InP, (110) film, about 10 Å thick, with N for the outermost P; LDA (remark: doubtful: the gap is so narrow that the bands may be crossed or inverted); calculated lowest direct band-gap energy E_dir: 0.176 eV
PtRhW [P4/nmm]; HISS; electronic density of states near the Fermi level (within about 0.2 eV): 0.486 states/eV per atom; arithmetic mean of the Voigt and Reuss shear moduli: 117.3 GPa; Young's modulus (Voigt–Reuss–Hill average): 311.9 GPa; elastic tensor component C11: 582.4 GPa; elastic tensor component C12: 124.1 GPa; elastic tensor component C13: 213.0 GPa
orthorhombic perovskite samarium orthoferrite; r2SCAN+U; non-4f contribution to the total magnetic moment: 0.00 μB per formula unit
Co2Si-type distrontium germanide, at 600 K; r²SCAN; single-grain lattice thermal conductivity κl (a axis, 100 nm grain): 0.63 W/m·K; intragrain lattice thermal conductivity along b for a grain size of 100 nm: 0.64 W/m·K; lattice thermal conductivity κL of an individual 100 nm crystallite along the c axis: 0.68 W/m·K
CoNi3Cu2Sn2 [Fmmm]; SevenNet-0 (machine-learned potential); volume: 13.3 Å³ per atom
MoSeS [P-3m1], electrons; r2SCAN with spin–orbit coupling (remark: The undoped crystal's own electrons and holes change the coefficient by 10 μV/K or more up to 10¹⁹ per cm³ at 900 K, and the second set's often at heavier doping and lower temperature too. Those values hang on the gap, and on giving electrons and holes the same relaxation time. r2SCAN usually makes a gap too narrow. HSE06 gives these bands a gap of 1.29 eV); S at carrier concentration 1e+18 cm⁻³ and T = 600 K: -739 μV/K; S at carrier concentration 1e+19 cm⁻³ and T = 600 K: -544 μV/K; S at carrier concentration 1e+20 cm⁻³ and T = 600 K: -347 μV/K; S at carrier concentration 1e+21 cm⁻³ and T = 600 K: -160 μV/K
Cs₃InS₈U₃ [R-3m]; r2SCAN+rVV10; nearest-neighbour In–S distance: 2.73 angstrom; nearest-neighbour U–S distance: 2.77 angstrom; nearest-neighbour Cs–S distance: 3.48 angstrom
a-Al₀.₅₄La₀.₄₆O₁.₃₉N₀.₀₇₃; r2SCAN+rVV10 (remark: a learned potential made the glass); harmonic vibrational heat capacity per unit mass at 500 K: 0.531 kJ/(kg K); harmonic vibrational heat capacity per unit mass at 600 K: 0.551 kJ/(kg K)
LuRbSe₂ [R-3m], electron carriers; HSE06 with spin–orbit coupling; S at carrier concentration 1e+18 cm⁻³ and T = 900 K: -665 μV/K; S at carrier concentration 1e+19 cm⁻³ and T = 900 K: -467 μV/K; S at carrier concentration 1e+20 cm⁻³ and T = 900 K: -273 μV/K; S at carrier concentration 1e+21 cm⁻³ and T = 900 K: -108 μV/K
C₁₈H₂₄CuN₆O₆ [P-1]; HSE06; calculated E_gap: 3.52 eV
CrSbO5 [C2/c]; r2SCAN+U; average phonon frequency of the Cr atoms: 405 cm⁻¹; average phonon frequency of the Sb atoms: 219 cm⁻¹; average phonon frequency of the O atoms: 449 cm⁻¹
Heusler Co₂GaMn; TPSS; total magnetic moment per atom: 1.03 μB per atom [measured: net moment 1.02 μB/atom (at 5 K, by SQUID magnetometry, on a single crystal)]
Ag₂Au₉Cu [P4/mmm]; r²SCAN; Fermi-level density of states g(EF) in the presence of SOC: 0.27 per eV per atom
Co₄IrTi [F-43m]; LDA; electronic density of states near the Fermi level (within about 0.4 eV): 1.292 states/eV per atom; spin polarization near EF: -54.19 %; largest atomic spin magnetic moment: 1.521 μB
Rb2LiSbS4 [Fddd]; r2SCAN+rVV10; electron mass parallel to the b-axis: 0.48 m0; electron effective mass along a: 0.55 m0; electron effective mass along [001]: 1.1 m0
MgSc₂Ti [P4/mmm]; r²SCAN; K0: 58 GPa
MgPd₂Zn₂ [C2/m]; r²SCAN; ρ × λ (worst axis): 17.3 ×10⁻¹⁶ Ω m²
AgCl₂Na [R-3m]; r2SCAN with spin–orbit coupling; r2SCAN band gap with spin-orbit coupling: 3.09 eV
In₇Sr₂Zn [P-4m2]; r²SCAN; 3d orbital population per Zn atom (occupied states): 10; occupied Zn 3d band center relative to the Fermi level: -7.54 eV; 5s orbital population per In atom (occupied states): 1.1; occupied In 5s band center relative to the Fermi level: -5.99 eV; 5p orbital population per In atom (occupied states): 2.4; occupied In 5p band center relative to the Fermi level: -2.98 eV
ZrSnO4 [I41/a], (001) surface; r2SCAN+rVV10; surface energy γ: 1.44 J/m²
BiNi₁₂Sn₃ [P4/mmm]; r²SCAN; formation energy from the elements: -0.04 eV/atom
CdZn3S4 [P-4m2]; PBEsol; calculated lowest direct band-gap energy E_dir: 1.665 eV [measured: Cd0.25Zn0.75S (alloy, P63mc): band gap 3.2 eV (film, optical absorption)]
OSi₂Sr₆ [P2₁/c]; r²SCAN; volume: 31.5 Å³ per atom
B₇BrCo₃O₁₃ [F222]; r2SCAN+U; nearest-neighbour B–O distance: 1.43 angstrom; nearest-neighbour Co–O distance: 2.04 angstrom; nearest-neighbour Co–Br distance: 2.84 angstrom